Simulation summary

HSE06@PBE predicts that SnSi$_{2}$O$_{6}$ (C2/c, no. 15) (-0.5% biaxial strain in the (100) plane) has a calculated E$_{g}$ (direct) of 5.231 eV.
HSE06@PBE gives ordered In$_{0.5}$Al$_{0.5}$P$_{0.5}$As$_{0.5}$ (P3m1, no. 156) (+0.75% biaxial strain in the (0001) plane) a calculated E$_{g}$ (direct) of 1.923 eV.
r²SCAN+D3(BJ) predicts that rock salt potassium bromide (at 3 GPa) has a calculated E$_{g}$ (direct) of 5.576 eV. As measured, KBr (rock salt, Fm-3m) at ambient pressure has a band gap of 7.4 eV (mostly low-temperature values).
HSE06 predicts that rock-salt LiCl (Fm-3m) (at 5 GPa) has a calculated E$_{g}$ (direct) of 8.608 eV. As measured, LiCl (NaCl structure, Fm-3m) at ambient pressure has a band gap of 9.4 eV.
GGA-PBE predicts that ferroelectric lithium niobate (at 3 GPa) has a calculated E$_{g}$ (direct) of 3.414 eV. Measurements on LiNbO3 (R3c) at ambient pressure find a smallest direct gap of 3.9 eV (single crystal, 298 K, direct transition).
GW (G0W0 from PBE) gives cubic BAs (F-43m) (at 12 GPa) a calculated E$_{g}$ (direct) of 4.231 eV. As measured, BAs (F-43m) at ambient pressure has a smallest direct gap of 4.12 eV (298 K, ellipsometry).
WC predicts that rock-salt BaTe (Fm-3m) (-1% biaxial strain in the (001) plane) has a calculated E$_{g}$ (direct) of 1.693 eV.
GGA-PBE gives ordered Sc$_{0.5}$In$_{0.5}$N (P3m1, no. 156) (+2.4% biaxial strain in the (0001) plane) a calculated E$_{g}$ (direct) of 1.298 eV.
HSE06@PBE predicts that cubic cesium lead bromide (Pm-3m, no. 221) (-0.75% biaxial strain in the (001) plane) has a calculated E$_{g}$ (direct) of 1.771 eV.
PBE0@PBE gives the (010) ordered CdS$_{0.75}$Se$_{0.25}$ surface (Cm, no. 8) (4.2 Å film) a calculated E$_{g}$ (direct) of 3.892 eV.
r²SCAN gives Ge$_{2}$Sb$_{2}$Se$_{2}$Te$_{3}$ (Cm, no. 8) (remark: doubtful: the gap is so narrow that the bands may be crossed or inverted) a calculated E$_{g}$ (direct) of 0.181 eV.
HSE06@PBE predicts that GeSn$_{2}$N$_{4}$ (I-42d, no. 122) (at 8 GPa) has a calculated E$_{g}$ (direct) of 2.033 eV.
vdW-DF-C09 predicts that Sr$_{2}$YTaO$_{6}$ (strontium yttrium tantalate) (I4/m, no. 87) has a calculated E$_{g}$ (direct) of 3.895 eV. Experimentally, Sr2YTaO6 (P21/c) has a band gap of 4.7 eV (powder, diffuse reflectance).
mBJ predicts that NaInO2 (R-3m) (+1% uniaxial strain along [0001]) has a calculated E$_{g}$ (direct) of 4.308 eV. In the lab, unstrained NaInO2 (rhombohedral delafossite, R-3m) shows a band gap of 3.9 eV (powder, diffuse reflectance spectroscopy).
HSE06@PBE predicts that ZnSr$_{2}$As$_{2}$ (I4/mmm, no. 139) has a calculated E$_{g}$ (direct) of 1.315 eV.
LDA gives ordered Sc$_{0.5}$Ga$_{0.5}$N (P3m1, no. 156) (at 10 GPa) a calculated E$_{g}$ (direct) of 2.431 eV.
GGA-PBE predicts that Li$_{3}$P (lithium phosphide) (Fm-3m, no. 225) has a calculated E$_{g}$ (direct) of 3.438 eV.
HSE06@PBE gives ZnCaO$_{2}$ (R3m, no. 160) a calculated E$_{g}$ (direct) of 3.277 eV.
HSE06@PBE predicts that wurtzite gallium nitride (-2.25% biaxial strain in the (0001) plane, other dimensions held) has a calculated E$_{g}$ (direct) of 3.475 eV. As measured, unstrained GaN (2H, P63mc) has a band gap of 3.39 eV (direct).
mBJ predicts that zinc blende magnesium selenide has a calculated E$_{g}$ (direct) of 4.048 eV. Experiment gives MgSe (F-43m) a band gap of 4.05 eV (zinc blende, 300 K).
GW (G0W0 from PBE) gives Al3P2As (P3m1) (on the lattice of Ga3P2As) a calculated E$_{g}$ (direct) of 3.213 eV.
revPBE gives LuCuS2 (P3m1) a calculated E$_{g}$ (direct) of 1.717 eV.
GGA-PBE predicts that GaScYN$_{3}$ (P3m1, no. 156) (-1% biaxial strain in the (0001) plane) has a calculated E$_{g}$ (direct) of 1.788 eV.
GGA-PBEsol predicts that zinc-blende CdS (F-43m) (at 2 GPa) has a calculated E$_{g}$ (direct) of 1.059 eV. In the lab, CdS (sphalerite, F-43m) at ambient pressure shows a band gap of 2.42 eV (298 K).
GGA-PBEsol predicts that GaAl2SbAs2 (I-4m2) has a calculated E$_{g}$ (direct) of 0.883 eV.
GW (G0W0 from PBE) gives SiGe (P3m1) a calculated E$_{g}$ (direct) of 1.463 eV.
HSE06@PBE predicts that cubic boron nitride (at 5 GPa) has a calculated E$_{g}$ (direct) of 10.68 eV. Experimentally, BN (hexagonal (h-BN), P63/mmc) has a smallest direct gap of 6.45 eV (film, doped, 300 K, photocurrent excitation spectroscopy).
HSE06 predicts that antifluorite lithium telluride (at 3 GPa) has a calculated E$_{g}$ (direct) of 4.395 eV.
r²SCAN0 predicts that H$_{2}$CdO$_{2}$ (P-3m1, no. 164) has a calculated E$_{g}$ (direct) of 4.770 eV.
HSE06 gives ordered Al$_{0.25}$Sc$_{0.25}$In$_{0.5}$N (R3m, no. 160) a calculated E$_{g}$ (direct) of 2.810 eV.
GW (G0W0 from PBE) gives BiSbSeTe2 (R3m) (at 1.5 GPa) (remark: doubtful: the gap is so narrow that the bands may be crossed or inverted) a calculated E$_{g}$ (direct) of 0.096 eV.
mBJ gives CdPbSe$_{2}$ (Cm, no. 8) (on the lattice of PbZnSe2) a calculated E$_{g}$ (direct) of 1.794 eV.